Simulation summary

DFT (r2SCAN) gives Co₅B₂P in Fmmm, no. 69 a lattice parameter along the a axis of 7.697 Å, a b of 7.698 Å and a c-axis length of 9.856 Å. DFT (PBEsol) predicts that Co₂AgCu₂ in I4mm, no. 107 has a lattice parameter along the a axis of 2.629 Å, a c-axis length of 17.49 Å, a mass density of 9.691 g/cm^3 and a mean nearest-neighbour (NN) spacing of 2.459 Å. DFT (r2SCAN) gives Al substituting for Zn (site 3 of 4) in Mg3Zn4Se7 in R3m (8.33% Al) a lattice parameter along the a axis of 4.117 Å, a c-axis length of 70.00 Å, an average of the 4 shortest interatomic distances from the doping site of 2.440 Å and a volume change per atom of 1.056 %. hybrid DFT (HSE06) gives AgZnPO₄ in I4̄, no. 82 a lattice parameter along the a axis of 5.158 Å, a c-axis length of 7.609 Å, a mass density of 4.401 g/cm^3 and a mean nearest-neighbour (NN) spacing of 1.723 Å. Experimentally, Zn2SiO4 (R-3) has a = 13.938, c = 9.31 Å (willemite). B3LYP gives α-Zn₂SiO₄ a lattice parameter along the a axis of 14.077 Å and a c-axis length of 9.387 Å. HSE06+D3 gives BiNS₂F₆ in Cmmm, no. 65 a lattice parameter along the a axis of 7.651 Å, a b of 7.772 Å, a c-axis length of 6.222 Å, a mass density of 3.600 g/cm^3, a mean nearest-neighbour (NN) spacing of 1.839 Å and a shortest F–neighbor distance in the first coordination shell of 1.989 Å. Experiment gives CsCl (Pm-3m) a = 4.121 Å (CsCl type, 298 K, X-ray diffraction). SCAN gives α-CsCl a lattice parameter along the a axis of 4.118 Å. Measurements on GeS2 (P21/c) find a = 6.695, b = 16.037, c = 11.423 Å (monoclinic layered, single crystal, 300 K, single-crystal X-ray diffraction, on the paper's own axes). DFT (PBE) gives high-temperature GeS₂ (remark: it relaxed far from the starting structure) a lattice parameter along the a axis of 6.882 Å, a b of 16.602 Å, a c-axis length of 13.352 Å and a β of 91.58 °. DFT (r2SCAN) gives VRuPtAu in Pmmm (-3% biaxial strain in the (100) plane) (remark: doubtful) a lattice parameter along the a axis of 3.945 Å, a b of 3.753 Å, a c-axis length of 3.925 Å, a mass density of 15.54 g/cm^3, a mean nearest-neighbour (NN) spacing of 2.715 Å and a shortest V–neighbor distance in the first coordination shell of 2.715 Å. Experimentally, KNbO3 (Pm-3m) has a = 4.02 Å (E2_1 (perovskite type), listed as cubic, diffraction). SCAN gives KNbO₃ in Pm3̄m, no. 221 a lattice parameter along the a axis of 3.990 Å. DFT (r2SCAN) predicts that Ba₄SSe₃ in Pmmm, no. 47 has a lattice parameter along the a axis of 4.658 Å, a b of 6.596 Å and a c-axis length of 9.325 Å. hybrid DFT (HSE06) predicts that Na₂CuSbS₄ in I4̄2m, no. 121 has a lattice parameter along the a axis of 5.519 Å, a c-axis length of 12.98 Å, a mass density of 3.021 g/cm^3 and a mean nearest-neighbour (NN) spacing of 2.451 Å. DFT (PBEsol) predicts that Fe3CoSi4 in R3 has a lattice parameter along the a axis of 6.222 Å, a c-axis length of 7.647 Å, a mass density of 6.584 g/cm^3, a mean nearest-neighbour (NN) spacing of 2.266 Å, a shortest Fe–neighbor distance in the first coordination shell of 2.262 Å and a longest Fe–X distance (X = first-shell neighbor) of 2.708 Å. DFT (r2SCAN) predicts that SrTaO3 in P4/mbm has a lattice parameter along the a axis of 5.685 Å, a c-axis length of 4.040 Å, a mass density of 8.052 g/cm^3 and a mean nearest-neighbour (NN) spacing of 2.158 Å. DFT (r2SCAN) predicts that Ti2V in Cmcm has a lattice parameter along the a axis of 8.144 Å, a b of 5.162 Å, a c-axis length of 4.520 Å, a mass density of 5.127 g/cm^3 and a mean nearest-neighbour (NN) spacing of 2.635 Å. hybrid DFT (HSE06) gives AgMg₂GaO₄ in I4̄2m, no. 121 a lattice parameter along the a axis of 4.829 Å, a c-axis length of 8.692 Å, a mass density of 4.754 g/cm^3 and a mean nearest-neighbour (NN) spacing of 1.945 Å. In experiments on RuB (P-6m2), a = 2.852, c = 2.855 Å (WC type). DFT (r2SCAN) predicts that RuB in P-6m2 has a lattice parameter along the a axis of 2.861 Å, a c-axis length of 2.846 Å, a mass density of 9.211 g/cm^3 and a mean nearest-neighbour (NN) spacing of 2.180 Å. DFT (r2SCAN) predicts that Pd₁₄SnSb in P4/mmm, no. 123 has a lattice parameter along the a axis of 5.727 Å and a c-axis length of 7.588 Å. In experiments on Ba3Ta2Se9 (P21/c), a = 7.358, b = 12.374, c = 17.593 Å (monoclinic Ba3TM2Se9 type, 273 K, single-crystal XRD, on the paper's own axes). r2SCAN+D3 predicts that Ba₃Ta₂Se₉ in P2₁/c, no. 14 has a lattice parameter along the a axis of 7.363 Å, a b of 12.405 Å, a c-axis length of 17.609 Å and a β of 97.37 °. In experiments on unstrained Ta2O5 (α (tetragonal)), the density is 8.37 g/cm³ (296 K). hybrid DFT (HSE06) gives Ta₂O₅ in C2/m, no. 12 (biaxial ε∥ = -1.5%, (010) plane) a lattice parameter along the a axis of 8.480 Å, a b of 6.766 Å, a c-axis length of 5.795 Å, a mass density of 5.912 g/cm^3, a mean nearest-neighbour (NN) spacing of 1.870 Å and a shortest Ta–neighbor distance in the first coordination shell of 1.849 Å. DFT (r2SCAN) predicts that VO₂ in Cmcm, no. 63 has a lattice parameter along the a axis of 5.573 Å and a b of 8.232 Å. Experiment gives CoSi2 (Fm-3m) a = 5.376 Å (fluorite type). revPBE predicts that fluorite-type CoSi₂ has a lattice parameter along the a axis of 5.382 Å. hybrid DFT (HSE06) predicts that SrI₄ in P1̄, no. 2 has a lattice parameter along the a axis of 6.357 Å, a b of 8.969 Å and a c-axis length of 9.352 Å. r2SCAN+D3(BJ) gives Pb substituting for Ga in In5GaSe3S3 in P3m1 (1 in 4) a lattice parameter along the a axis of 3.931 Å, a c-axis length of 24.72 Å, an average of the 4 shortest interatomic distances from the doping site of 2.824 Å and a volume change per atom of 1.726 %. rVV10 gives SiMnSe₄ in C2/m, no. 12 (biaxial ε∥ = -0.5%, (100) plane) a lattice parameter along the a axis of 13.25 Å, a b of 3.535 Å, a c-axis length of 6.225 Å, a mass density of 5.136 g/cm^3, a mean nearest-neighbour (NN) spacing of 2.492 Å and a shortest Se–neighbor distance in the first coordination shell of 2.491 Å. DFT (r2SCAN) gives Ga3AlN4 in Amm2 (+3% uniaxial strain along [001]) a lattice parameter along the a axis of 3.131 Å, a b of 6.262 Å, a c-axis length of 9.203 Å, a mass density of 5.377 g/cm^3, a mean nearest-neighbour (NN) spacing of 1.924 Å and a shortest Al–neighbor distance in the first coordination shell of 1.901 Å. When ZrI3 (Pmmn) is measured, a = 6.679, b = 12.594, c = 7.292 Å (293 K, diffraction, on the paper's own axes). DFT (r2SCAN) predicts that ZrI₃ in Pmmn, no. 59 has a lattice parameter along the a axis of 6.697 Å, a b of 13.134 Å and a c-axis length of 7.595 Å. hybrid DFT (HSE06) gives MgVO3 in Cmcm (-0.8% biaxial strain in the (100) plane) a lattice parameter along the a axis of 5.278 Å, a b of 9.996 Å, a c-axis length of 5.175 Å, a mass density of 2.998 g/cm^3, a mean nearest-neighbour (NN) spacing of 1.810 Å and a shortest V–neighbor distance in the first coordination shell of 1.630 Å. DFT (r2SCAN) predicts that a substitutional aluminum atom (Al_Co) in hcp Co in P6₃/mmc, no. 194 (site fraction 1/36) has a lattice parameter along the a axis of 2.475 Å, a c-axis length of 4.030 Å, an average of the 12 shortest interatomic distances from the doping site of 2.511 Å and a volume change per atom of 1.039 %. DFT (r2SCAN) predicts that CaScCu₂Ga₂ in P3̄m1, no. 164 has a lattice parameter along the a axis of 4.304 Å, a c-axis length of 6.907 Å, a mass density of 5.269 g/cm^3 and a mean nearest-neighbour (NN) spacing of 2.665 Å. DFT (r2SCAN) gives Fe substituting for Pb in tetragonal PbTiO3 in P4mm (1 in 8) a lattice parameter along the a axis of 3.841 Å, a c-axis length of 4.487 Å, an average of the 8 shortest interatomic distances from the doping site of 2.480 Å and a volume change per atom of -0.050 %. rVV10 predicts that Hf₃STe₅ in P3m1, no. 156 has a lattice parameter along the a axis of 3.948 Å, a c-axis length of 19.93 Å, a mass density of 7.442 g/cm^3 and a mean nearest-neighbour (NN) spacing of 2.842 Å.